First-principles data

V2WAl (P4/mmm) / DFT (r2SCAN) / atomic volume: 14.6 Å3/atom
Sn3ZnO4 (Pm) / DFT (PBEsol) / atomic volume: 18.7 Å3/atom
Ba2 Np2 O7 (Imma) / r²SCAN+U / atomic volume: 17.1 Å3/atom
Ta2GeSi3 (P4/nmm) / DFT (PBEsol) / atomic volume: 14.8 Å3/atom
orthorhombic SrSnO3 (Pnma) / r²SCAN+rVV10 / atomic volume: 13.2 Å3/atom [measured: volume = 13.13 Å³/atom (diffraction)]
H2S·2HF (P1) / r²SCAN+rVV10 / atomic volume: 12.7 Å3/atom
Nb1 Ru1 Si1 (P-6m2), +2% biaxial strain in the (10-10) plane / BLYP / atomic volume: 16.1 Å3/atom
Pd1 Te1 (Fm-3m) / r²SCAN+rVV10 / atomic volume: 21.4 Å3/atom [measured: Pd1 Te1 (P63/mmc): volume = 21.17 Å³/atom (diffraction)]
Br1 Cs2 F5 K1 Mo1 (I4mm), +1.5% biaxial strain in the (001) plane / r²SCAN+D3(BJ)-ATM / atomic volume: 23.7 Å3/atom
TiNbCo4 (Pmma), 2 + 2 superlattice / DFT (PBEsol) / atomic volume: 12.0 Å3/atom
ZrAuAl (F-43m), +2% biaxial strain in the (001) plane / EAM (force field) / atomic volume: 22.8 Å3/atom
As1 Cu2 P1 Pt2 S4 (Cm) / r²SCAN+SOC / atomic volume: 17.0 Å3/atom
AmPdH3 (Pm-3m) / DFT (r2SCAN) / atomic volume: 10.8 Å3/atom
C1 Ca1 O3 (Cmcm) / DFT (r2SCAN) / atomic volume: 12.6 Å3/atom [measured: C1 Ca1 O3 (R-3c): volume = 12.26 Å³/atom (diffraction)]
LiAs (P21/c) / DFT (r2SCAN) / atomic volume: 18.1 Å3/atom [measured: volume = 18.01 Å³/atom (diffraction)]
Au2 O6 S1 (Pc) / DFT (r2SCAN) / atomic volume: 13.5 Å3/atom
As1 In1 O4 (C2221) / SevenNet-l3i5+D3(BJ) (machine-learned potential) / atomic volume: 15.2 Å3/atom
Ni1 P1 W1 (P-62m) / BEEF-vdW / atomic volume: 12.5 Å3/atom
Al1 Cu2 Ni1 (P4/mmm) / DFT (LDA) / atomic volume: 11.2 Å3/atom
Ge2 Ni1 Pd1 Pt2 (P3m1), +3% uniaxial strain along [1-100] / DFT (r2SCAN) / atomic volume: 15.2 Å3/atom
La2 O3 Y1 (P-3m1) / DFT (PBEsol) / atomic volume: 15.5 Å3/atom
Ag2AuTaS4 (Pmn21) / r²SCAN+rVV10 / atomic volume: 21.8 Å3/atom
Nb4 Zr1 (C2/m) / DFT (r2SCAN) / atomic volume: 18.9 Å3/atom
HfTi2C3 (P-3m1), at 15 GPa / DFT (r2SCAN) / atomic volume: 12.2 Å3/atom